First-principles data

PBEsol predicts that Hf2ZnGa [#38] has a minimum optical phonon frequency ω_min at the Γ point (imaginary modes negative) of 93.86 cm⁻¹. r2SCAN + spin-orbit coupling predicts that TiNiSi-type MnCoSi has a cobalt orbital moment m_orb for S ∥ c of 0.033 μB. r²SCAN predicts that CsTlO2 [R-3m] has a square root of the per-axis mean-square displacement (MSD) of Cs at 298 K of 0.110 Å, a square root of the per-axis mean-square displacement (MSD) of Tl at 298 K of 0.086 Å and a square root of the per-axis mean-square displacement (MSD) of O at 298 K of 0.103 Å. r²SCAN predicts that double perovskite Ba2ScNbO6 has a square root of the per-axis mean-square displacement (MSD) of Ba at 298 K of 0.077 Å, a square root of the per-axis mean-square displacement (MSD) of Sc at 298 K of 0.062 Å, a square root of the per-axis mean-square displacement (MSD) of Nb at 298 K of 0.054 Å and a square root of the per-axis mean-square displacement (MSD) of O at 298 K of 0.085 Å. r2SCAN+rVV10 with HSE06 band edges gives the point defect V_O in Bi3B5O12 [#62] (4c lattice site at (0.34, 0.25, 0.15) in reduced coordinates) an ε(2+/0) − E_v of 2.47 eV, an E_c − ε(2+/0) of 2.23 eV, an ε(0/-) − E_v of 3.86 eV, an E_c − ε(0/-) of 0.84 eV, an ε(-/2-) − E_v of 3.94 eV and an E_c − ε(-/2-) of 0.76 eV. r2SCAN0 predicts that MnO [#36] has a cell volume per atom of 13 Å³ per atom. Experiment gives MnO (Fm-3m) a volume of 11.02 Å³/atom (diffraction). vdW-DF-cx gives Pb2Zn3Se4Te [#160] (remark: doubtful: it includes the strain energy of another functional's geometry) a heat of formation of -0.4 eV per atom. r²SCAN predicts that the BeCdGe2As4(100) surface [#82] (a half-occupied layer of As termination above As, from the bulk band edges) has a surface ionization potential of 4.9 eV.